According to r²SCAN, CuZn (Fd-3m) has a volume of 12.5 Å³/atom. In the lab, CuZn (Pm-3m) shows a volume of 12.77 Å³/atom (diffraction). According to r2SCAN+rVV10, Tl2PaI2Br4 (C2/m) has a volume of 37.3 Å³/atom. According to LDA, ZnSe (P6222) has a volume of 19.5 Å³/atom. Experiment gives ZnSe (F-43m) a volume of 22.76 Å³/atom (diffraction). At the GGA-PBEsol level, Y4Si3 (I-43d) (at 1.5 GPa) shows a volume of 22.9 Å³/atom.